DFT results

Compound & Space group & System & Functional & Result & experiment \\
\hline
InI & Cmcm & pressurized to 2 GPa & DFT (PBEsol) & frequency of the lowest Γ-point optical mode (negative values denote imaginary frequencies) 27.18 cm-1; average linear thermal expansion coefficient at room temperature 25.20 ppm/°C; macroscopic Grüneisen parameter at room temperature 1.905; Cp (300 K) 51.54 J/(mol K); third-law entropy at 298.15 K 109.64 J/(mol K) & InI (Cmcm) at ambient pressure: linear thermal expansion coefficient 72 10⁻⁶/K (along c, 295 K, room-temperature value quoted from Sidorov et al.), heat capacity 51.9 J/(mol K) (298 K), standard entropy 31 cal/(mol K) (298 K) \\
ordered Ga$_{0.5}$Al$_{0.5}$P & I$\bar{4}$2d & - & DFT (PBEsol) & frequency of the lowest Γ-point optical mode (negative values denote imaginary frequencies) 109.0 cm-1; average linear thermal expansion coefficient at room temperature 3.520 ppm/°C; macroscopic Grüneisen parameter at room temperature 0.522; Cp (300 K) 42.52 J/(mol K); third-law entropy at 298.15 K 47.94 J/(mol K) & - \\
ordered Sc$_{0.5}$Al$_{0.5}$N & R3m & - & DFT (PBEsol) & frequency of the lowest Γ-point optical mode (negative values denote imaginary frequencies) 161.7 cm-1; average linear thermal expansion coefficient at room temperature 3.666 ppm/°C; basal-plane linear expansion coefficient α$_⊥$ at room temperature 4.435 ppm/°C; linear thermal expansivity along c at room temperature 2.128 ppm/°C; macroscopic Grüneisen parameter at room temperature 0.785; Cp (300 K) 34.70 J/(mol K) & - \\
GaBAs$_2$ & R3m & - & PET-OMAD-S (machine-learned potential) & frequency of the lowest Γ-point optical mode (negative values denote imaginary frequencies) 77.22 cm-1; average linear thermal expansion coefficient at room temperature 6.107 ppm/°C; basal-plane linear expansion coefficient α$_⊥$ at room temperature 6.834 ppm/°C; linear thermal expansivity along c at room temperature 4.652 ppm/°C; macroscopic Grüneisen parameter at room temperature 0.815; Cp (300 K) 85.04 J/(mol K) & - \\
tetragonal PtS & - & pressurized to 7.5 GPa & PET-OMAD-S (machine-learned potential) & frequency of the lowest Γ-point optical mode (negative values denote imaginary frequencies) 108.2 cm-1; average linear thermal expansion coefficient at room temperature 5.578 ppm/°C; basal-plane linear expansion coefficient α$_⊥$ at room temperature 12.11 ppm/°C; linear thermal expansivity along c at room temperature -7.482 ppm/°C; macroscopic Grüneisen parameter at room temperature 1.222; Cp (300 K) 43.00 J/(mol K) & PtS (P42/mmc) at ambient pressure: heat capacity 43.4 J/(mol K) (298.15 K, evaluated table of thermochemical data) \\
AlB2-type VB$_2$ & P6/mmm & - & DFT (PBEsol) & frequency of the lowest Γ-point optical mode (negative values denote imaginary frequencies) 485.1 cm-1; average linear thermal expansion coefficient at room temperature 5.377 ppm/°C; basal-plane linear expansion coefficient α$_⊥$ at room temperature 3.418 ppm/°C; linear thermal expansivity along c at room temperature 9.293 ppm/°C; macroscopic Grüneisen parameter at room temperature 1.465; Cp (300 K) 45.57 J/(mol K) & linear thermal expansion coefficient 7.6 10⁻⁶/K, linear thermal expansion coefficient 4.7 10⁻⁶/K (in the basal plane, 300 K, high-temperature X-ray powder diffraction), heat capacity 48.6 J/(mol K) (hexagonal) \\
VZn$_3$ & Pm$\bar{3}$m & - & DFT (PBEsol) & frequency of the lowest Γ-point optical mode (negative values denote imaginary frequencies) 160.9 cm-1; average linear thermal expansion coefficient at room temperature 12.43 ppm/°C; macroscopic Grüneisen parameter at room temperature 1.708; Cp (300 K) 96.44 J/(mol K); third-law entropy at 298.15 K 122.88 J/(mol K) & - \\
FeSi-type RuSi & P2$_1$3 & - & PET-OMAD-S (machine-learned potential) & frequency of the lowest Γ-point optical mode (negative values denote imaginary frequencies) 138.1 cm-1; average linear thermal expansion coefficient at room temperature 5.650 ppm/°C; macroscopic Grüneisen parameter at room temperature 1.213; Cp (300 K) 43.88 J/(mol K); third-law entropy at 298.15 K 48.24 J/(mol K) & - \\
TaMo3 & Cmmm & - & DFT (PBEsol) & frequency of the lowest Γ-point optical mode (negative values denote imaginary frequencies) 97.23 cm-1; average linear thermal expansion coefficient at room temperature 5.046 ppm/°C; macroscopic Grüneisen parameter at room temperature 1.611; Cp (300 K) 95.24 J/(mol K); third-law entropy at 298.15 K 119.72 J/(mol K) & - \\
γ-TiAl & P4/mmm & - & PET-OMAD-S (machine-learned potential) & frequency of the lowest Γ-point optical mode (negative values denote imaginary frequencies) 267.6 cm-1; average linear thermal expansion coefficient at room temperature 10.40 ppm/°C; macroscopic Grüneisen parameter at room temperature 1.417; Cp (300 K) 45.18 J/(mol K); third-law entropy at 298.15 K 48.20 J/(mol K) & TiAl (δ): standard entropy 52.3 J/(mol K) (298 K); TiAl (L1_0, P4/mmm): linear thermal expansion coefficient 11 10⁻⁶/K \\
ordered GaP$_{0.75}$As$_{0.25}$ & R3m & - & DFT (PBEsol) & frequency of the lowest Γ-point optical mode (negative values denote imaginary frequencies) 59.33 cm-1; average linear thermal expansion coefficient at room temperature 5.473 ppm/°C; basal-plane linear expansion coefficient α$_⊥$ at room temperature 5.495 ppm/°C; linear thermal expansivity along c at room temperature 5.428 ppm/°C; macroscopic Grüneisen parameter at room temperature 0.744; Cp (300 K) 44.58 J/(mol K) & - \\
YAg$_2$Al & Fm$\bar{3}$m & - & PET-OMAD-S (machine-learned potential) & frequency of the lowest Γ-point optical mode (negative values denote imaginary frequencies) 90.06 cm-1; average linear thermal expansion coefficient at room temperature 19.20 ppm/°C; macroscopic Grüneisen parameter at room temperature 2.390; Cp (300 K) 100.04 J/(mol K); third-law entropy at 298.15 K 168.08 J/(mol K) & - \\
NbIr$_3$ & Pm$\bar{3}$m & - & DFT (PBEsol) & frequency of the lowest Γ-point optical mode (negative values denote imaginary frequencies) 141.2 cm-1; average linear thermal expansion coefficient at room temperature 5.948 ppm/°C; macroscopic Grüneisen parameter at room temperature 2.289; Cp (300 K) 97.04 J/(mol K); third-law entropy at 298.15 K 131.80 J/(mol K) & - \\
TiAgIrAl & F$\bar{4}$3m & - & PET-OMAD-S (machine-learned potential) & frequency of the lowest Γ-point optical mode (negative values denote imaginary frequencies) 95.75 cm-1; average linear thermal expansion coefficient at room temperature 11.26 ppm/°C; macroscopic Grüneisen parameter at room temperature 2.302; Cp (300 K) 94.96 J/(mol K); third-law entropy at 298.15 K 137.32 J/(mol K) & - \\
LiRhIn$_2$ & Fm$\bar{3}$m & - & DFT (PBEsol) & frequency of the lowest Γ-point optical mode (negative values denote imaginary frequencies) 141.5 cm-1; average linear thermal expansion coefficient at room temperature 15.11 ppm/°C; macroscopic Grüneisen parameter at room temperature 2.027; Cp (300 K) 96.28 J/(mol K); third-law entropy at 298.15 K 140.88 J/(mol K) & - \\
TaW$_2$ & Fmmm & - & DFT (PBEsol) & frequency of the lowest Γ-point optical mode (negative values denote imaginary frequencies) 119.8 cm-1; average linear thermal expansion coefficient at room temperature 4.741 ppm/°C; macroscopic Grüneisen parameter at room temperature 1.643; Cp (300 K) 72.66 J/(mol K); third-law entropy at 298.15 K 100.29 J/(mol K) & - \\
CaRh2P2 & I4/mmm & - & DFT (PBEsol) & frequency of the lowest Γ-point optical mode (negative values denote imaginary frequencies) 97.69 cm-1; average linear thermal expansion coefficient at room temperature 11.29 ppm/°C; macroscopic Grüneisen parameter at room temperature 2.058; Cp (300 K) 116.80 J/(mol K); third-law entropy at 298.15 K 136.30 J/(mol K) & - \\
BaCd$_2$Sb$_2$ & P$\bar{3}$m1 & - & DFT (PBEsol) & frequency of the lowest Γ-point optical mode (negative values denote imaginary frequencies) 38.97 cm-1; average linear thermal expansion coefficient at room temperature 13.19 ppm/°C; macroscopic Grüneisen parameter at room temperature 1.261; Cp (300 K) 124.35 J/(mol K); third-law entropy at 298.15 K 244.55 J/(mol K) & - \\
MgCu2-type SrAl2 & Fd-3m & - & PET-OMAD-S (machine-learned potential) & frequency of the lowest Γ-point optical mode (negative values denote imaginary frequencies) 127.2 cm-1; average linear thermal expansion coefficient at room temperature 19.75 ppm/°C; macroscopic Grüneisen parameter at room temperature 1.702; Cp (300 K) 73.02 J/(mol K); third-law entropy at 298.15 K 99.51 J/(mol K) & - \\
Hf$_2$TaC$_2$N & P$\bar{3}$m1 & - & DFT (PBEsol) & frequency of the lowest Γ-point optical mode (negative values denote imaginary frequencies) 108.6 cm-1; average linear thermal expansion coefficient at room temperature 5.290 ppm/°C; basal-plane linear expansion coefficient α$_⊥$ at room temperature 4.805 ppm/°C; linear thermal expansivity along c at room temperature 6.260 ppm/°C; macroscopic Grüneisen parameter at room temperature 1.698; Cp (300 K) 114.72 J/(mol K) & - \\
AlB2-type ScB$_2$ & - & pressurized to 5 GPa & DFT (PBEsol) & frequency of the lowest Γ-point optical mode (negative values denote imaginary frequencies) 442.2 cm-1; average linear thermal expansion coefficient at room temperature 5.021 ppm/°C; basal-plane linear expansion coefficient α$_⊥$ at room temperature 3.767 ppm/°C; linear thermal expansivity along c at room temperature 7.528 ppm/°C; macroscopic Grüneisen parameter at room temperature 1.204; Cp (300 K) 47.76 J/(mol K) & ScB2 (AlB2 type, P6/mmm) at ambient pressure: linear thermal expansion coefficient 7.6 10⁻⁶/K (along c, 293 to 873 K, X-ray diffraction); ScB2 (P6/mmm) at ambient pressure: linear thermal expansion coefficient 7.1 10⁻⁶/K (293 to 873 K, average over directions) \\
calcite LuBO$_3$ & R$\bar{3}$c & - & DFT (PBEsol) & frequency of the lowest Γ-point optical mode (negative values denote imaginary frequencies) 97.53 cm-1; average linear thermal expansion coefficient at room temperature 2.203 ppm/°C; macroscopic Grüneisen parameter at room temperature 0.403; Cp (300 K) 82.50 J/(mol K); third-law entropy at 298.15 K 90.25 J/(mol K) & linear thermal expansion coefficient 13 10⁻⁶/K (calcite, along c) \\
Ga$_3$P$_2$Sb & I$\bar{4}$m2 & - & PET-OMAD-S (machine-learned potential) & frequency of the lowest Γ-point optical mode (negative values denote imaginary frequencies) 63.90 cm-1; average linear thermal expansion coefficient at room temperature 4.582 ppm/°C; macroscopic Grüneisen parameter at room temperature 0.542; Cp (300 K) 136.50 J/(mol K); third-law entropy at 298.15 K 186.66 J/(mol K) & - \\
alpha-Ga$_2$O$_3$ & R$\bar{3}$c & pressurized to 3 GPa & DFT (PBEsol) & frequency of the lowest Γ-point optical mode (negative values denote imaginary frequencies) 155.1 cm-1; average linear thermal expansion coefficient at room temperature 6.395 ppm/°C; macroscopic Grüneisen parameter at room temperature 1.376; Cp (300 K) 93.85 J/(mol K); third-law entropy at 298.15 K 82.45 J/(mol K) & Ga2O3 (R-3c) at ambient pressure: linear thermal expansion coefficient 9.347 10⁻⁶/K (along c, 273 K, constant); Ga2O3 (β, C2/m) at ambient pressure: heat capacity 92.05 J/(mol K) (300.79 K, corrected for impurities); Ga2O3 (β, monoclinic, C2/m) at ambient pressure: standard entropy 85 J/(mol K) \\
cubic Laves phase NaAu$_2$ & - & - & DFT (PBEsol) & frequency of the lowest Γ-point optical mode (negative values denote imaginary frequencies) 59.82 cm-1; average linear thermal expansion coefficient at room temperature 15.34 ppm/°C; macroscopic Grüneisen parameter at room temperature 1.964; Cp (300 K) 75.42 J/(mol K); third-law entropy at 298.15 K 131.64 J/(mol K) & - \\
rhombohedral Al$_4$C$_3$ & - & pressurized to 20 GPa & PET-OMAD-S (machine-learned potential) & frequency of the lowest Γ-point optical mode (negative values denote imaginary frequencies) 154.6 cm-1; average linear thermal expansion coefficient at room temperature 3.224 ppm/°C; basal-plane linear expansion coefficient α$_⊥$ at room temperature 3.031 ppm/°C; linear thermal expansivity along c at room temperature 3.610 ppm/°C; macroscopic Grüneisen parameter at room temperature 0.925; Cp (300 K) 108.01 J/(mol K) & Al4C3 (R-3m) at ambient pressure: heat capacity 27.91 cal/(mol K) (298 K) \\
MgCuSn & F$\bar{4}$3m & - & PET-OMAD-S (machine-learned potential) & frequency of the lowest Γ-point optical mode (negative values denote imaginary frequencies) 160.8 cm-1; average linear thermal expansion coefficient at room temperature 17.40 ppm/°C; macroscopic Grüneisen parameter at room temperature 1.737; Cp (300 K) 72.96 J/(mol K); third-law entropy at 298.15 K 104.64 J/(mol K) & - \\
w-BN & - & - & DFT (PBE) & frequency of the lowest Γ-point optical mode (negative values denote imaginary frequencies) 472.7 cm-1; average linear thermal expansion coefficient at room temperature 1.825 ppm/°C; basal-plane linear expansion coefficient α$_⊥$ at room temperature 1.799 ppm/°C; linear thermal expansivity along c at room temperature 1.877 ppm/°C; macroscopic Grüneisen parameter at room temperature 0.875; Cp (300 K) 16.708 J/(mol K) & linear thermal expansion coefficient 2.7 10⁻⁶/K (wurtzite (w-BN)), linear thermal expansion coefficient 2.3 10⁻⁶/K (wurtzite, in the basal plane, 300 K), linear thermal expansion coefficient 2.6 10⁻⁶/K (wurtzite, along c, 300 K), heat capacity 16.63 J/(mol K) (wurtzite, 298 K) \\
TiTaCN & P4/mmm & - & PET-OMAD-S (machine-learned potential) & frequency of the lowest Γ-point optical mode (negative values denote imaginary frequencies) 198.7 cm-1; average linear thermal expansion coefficient at room temperature 4.110 ppm/°C; basal-plane linear expansion coefficient α$_⊥$ at room temperature 4.422 ppm/°C; linear thermal expansivity along c at room temperature 3.487 ppm/°C; macroscopic Grüneisen parameter at room temperature 1.187; Cp (300 K) 74.24 J/(mol K) & - \\
layered LiRhO$_2$ & R$\bar{3}$m & - & DFT (PBEsol) & frequency of the lowest Γ-point optical mode (negative values denote imaginary frequencies) 148.9 cm-1; average linear thermal expansion coefficient at room temperature 15.78 ppm/°C; basal-plane linear expansion coefficient α$_⊥$ at room temperature 10.37 ppm/°C; linear thermal expansivity along c at room temperature 26.62 ppm/°C; macroscopic Grüneisen parameter at room temperature 1.723; Cp (300 K) 79.28 J/(mol K) & - \\
ordered InAs$_{0.75}$Sb$_{0.25}$ & I$\bar{4}$2m & - & PET-OMAD-S (machine-learned potential) & frequency of the lowest Γ-point optical mode (negative values denote imaginary frequencies) 47.25 cm-1; average linear thermal expansion coefficient at room temperature 6.582 ppm/°C; macroscopic Grüneisen parameter at room temperature 0.749; Cp (300 K) 48.02 J/(mol K); third-law entropy at 298.15 K 81.24 J/(mol K) & - \\
ilmenite-type ZnSiO$_3$ & R$\bar{3}$ & - & DFT (PBEsol) & frequency of the lowest Γ-point optical mode (negative values denote imaginary frequencies) 142.9 cm-1; average linear thermal expansion coefficient at room temperature 7.503 ppm/°C; basal-plane linear expansion coefficient α$_⊥$ at room temperature 5.414 ppm/°C; linear thermal expansivity along c at room temperature 11.68 ppm/°C; macroscopic Grüneisen parameter at room temperature 1.464; Cp (300 K) 84.95 J/(mol K) & ZnSiO3 (monoclinic, C2/c): heat capacity 84.8 J/(mol K) (298 K) \\